Compound; Symmetry; Case; Method; Remark; Result; measured
AgIn2Ni; #156; at 12 GPa; r²SCAN; -; "a 3.026 Å; c-axis length 8.566 Å; mass density 9.684 g/cm^3; mean NN distance 2.627 Å; min. Ni–1NN distance 2.532 Å; longest Ni bond length in the first coordination shell 2.584 Å"; -
AlB3N4; #115; -; r²SCAN; -; "a 2.669 Å; c-axis length 7.763 Å; mass density 3.467 g/cm^3; mean NN distance 1.625 Å"; -
CdMg2O4Zn; #8; +1% biaxial strain in the (001) plane; r²SCAN; -; "a 12.17 Å; length of lattice vector b 3.375 Å; c-axis length 5.748 Å; mass density 4.650 g/cm^3; mean NN distance 1.998 Å; min. Cd–1NN distance 2.146 Å"; -
B2Mn3; #127; -; r²SCAN; -; "a 5.469 Å; c-axis length 2.959 Å"; -
GeSiSn2; #8; -; PBEsol; -; "a 5.996 Å; length of lattice vector b 5.503 Å; c-axis length 5.992 Å; mass density 6.402 g/cm^3; mean NN distance 2.642 Å; β angle of the conventional unit cell 117.5 deg"; -
Co8ScZr3; #160; substitutional lutetium on the scandium site, 1 in 4; r²SCAN; -; "a 4.832 Å; c-axis length 23.67 Å; ⟨d⟩ from the doped site to its 16 NNs 2.884 Å; relative change in volume per atom 0.416 %"; -
In3Te8Y3Zr; #166; substitutional arsenic on the tellurium site (6-fold site), 6.25% As; r²SCAN; -; "a 8.632 Å; c-axis length 23.58 Å; ⟨d⟩ from the doped site to its 6 NNs 2.973 Å; relative change in volume per atom -3.161 %"; -
C2GeSi; #115; +2% biaxial strain in the (001) plane; r²SCAN; -; "a 3.220 Å; c-axis length 4.397 Å; mass density 4.545 g/cm^3; mean NN distance 1.932 Å; min. Ge–1NN distance 1.986 Å; longest Ge bond length in the first coordination shell 1.986 Å"; -
Ru5Si3; #55; -; r²SCAN; -; "a 5.232 Å; length of lattice vector b 9.783 Å; c-axis length 4.020 Å"; -
beta-PbO2; P42/mnm; -; revTPSS; -; "a 5.030 Å; c-axis length 3.427 Å"; a = 4.958, c = 3.388 Å (rutile)
Ba3ZrFe2O9; P-3m1; K substituting for Ba (site 2 of 2), 1 in 9; r²SCAN; doubtful: the cells may differ in a second way, such as a distortion that only some of them made, so their differences needn't come from the stated change; "a 5.704 Å; c-axis length 6.994 Å; ⟨d⟩ from the doped site to its 12 NNs 2.889 Å; relative change in volume per atom 0.954 %"; -
LaO6Sr2Ta; #12; -; HSE06; -; "a 10.20 Å; length of lattice vector b 5.976 Å; c-axis length 6.001 Å; mass density 6.480 g/cm^3; mean NN distance 2.138 Å; β angle of the conventional unit cell 124.1 deg"; -
Ni3S2; R32; -; PBEsol; -; "a 5.641 Å; c-axis length 6.995 Å"; a = 5.746, c = 7.134 Å (heazelwoodite, rhombohedral)
CdHgTe2; #122; -; r²SCAN; -; "a 6.596 Å; c-axis length 13.03 Å"; -
F6SrZn2; #12; +1.2% biaxial strain in the (001) plane; r²SCAN; -; "a 10.31 Å; length of lattice vector b 4.058 Å; c-axis length 7.373 Å; mass density 4.144 g/cm^3; mean NN distance 2.046 Å; min. Zn–1NN distance 1.949 Å"; -
HfNi4Si4Ta; #65; -; r²SCAN; -; "a 5.149 Å; length of lattice vector b 9.793 Å; c-axis length 5.146 Å; mass density 9.044 g/cm^3; mean NN distance 2.352 Å; min. Ta–1NN distance 2.817 Å"; -
y-YPS; -; substitutional niobium on the silicon site (site 2 of 2), 1 in 8; HSE06; -; "a 5.165 Å; length of lattice vector b 8.042 Å; c-axis length 7.355 Å; ⟨d⟩ from the doped site to its 4 NNs 1.896 Å; relative change in volume per atom 1.653 %"; -
Al2GaIn2N5; #119; -; r²SCAN; -; "a 3.273 Å; c-axis length 23.34 Å"; -
GaF3; R-3c; -; AM05; -; "a 5.094 Å; c-axis length 13.127 Å"; a = 5, c = 12.97 Å (VF3 type)
CuScZr4; #123; -; r²SCAN; -; "a 3.208 Å; c-axis length 12.52 Å; mass density 6.099 g/cm^3; mean NN distance 3.008 Å; minimum atomic pair distance r_min 2.843 Å"; -
Hg2Cd3Se4Te; Imm2; +2% biaxial strain in the (100) plane; r²SCAN; -; "a 4.342 Å; length of lattice vector b 4.517 Å; c-axis length 31.62 Å; mass density 6.329 g/cm^3; mean NN distance 2.707 Å; min. Cd–1NN distance 2.682 Å"; -
ZrCuSiAs-type AsLaOZn; #129; substitutional copper on the zinc site, 1 in 8; r²SCAN; -; "a 4.072 Å; c-axis length 9.128 Å; ⟨d⟩ from the doped site to its 8 NNs 2.672 Å; relative change in volume per atom -0.642 %"; -
hydrogen; #205; -; HSE06+D3; doubtful: two programs disagree under rVV10; a 4.395 Å; -
NaBeP; P-6m2; Al substituting for Be, 12.5% Al; r²SCAN; -; "a 3.706 Å; c-axis length 4.475 Å; ⟨d⟩ from the doped site to its 3 NNs 2.261 Å; relative change in volume per atom 2.738 %"; -
antifluorite dimagnesium germanide; #225; substitutional sulfur on the germanium site, 25% S; r²SCAN; -; "a 6.377 Å; ⟨d⟩ from the doped site to its 8 NNs 2.808 Å; relative change in volume per atom 0.503 %"; -
AgCdInSe3; P1; Cm order with 71% unlike pairs; HSE06; -; "a 4.291 Å; length of lattice vector b 6.177 Å; c-axis length 7.479 Å; mass density 5.543 g/cm^3; mean NN distance 2.602 Å"; -
cadmium telluromolybdate; #113; -; RPBE; it relaxed far from the starting structure; "a 5.400 Å; c-axis length 10.704 Å"; a = 5.284, c = 9.059 Å (powder X-ray diffraction)
AlRu2Ti; #123; -; r²SCAN; -; "a 3.035 Å; c-axis length 6.024 Å; mass density 8.287 g/cm^3; mean NN distance 2.616 Å"; -
AgAuF5; #2; -; r²SCAN; -; "a 4.025 Å; length of lattice vector b 4.703 Å; c-axis length 6.004 Å; mass density 6.258 g/cm^3; mean NN distance 1.964 Å"; -
GeLa2MoO8; #82; -; HSE06; -; "a 5.282 Å; c-axis length 11.70 Å; mass density 5.847 g/cm^3; mean NN distance 1.892 Å; mean interatomic distance between lanthanum and its 8 nearest neighbouring atoms 2.510 Å"; -
TiSn3S8; R-3m; -; r²SCAN; -; "a 7.371 Å; c-axis length 17.49 Å; mass density 3.998 g/cm^3; mean NN distance 2.511 Å; min. Ti–1NN distance 2.470 Å; longest Ti bond length in the first coordination shell 2.470 Å"; -
RaIrPtSe6; P312; -; r²SCAN; -; "a 6.413 Å; c-axis length 7.522 Å; mass density 6.737 g/cm^3; mean NN distance 2.564 Å"; -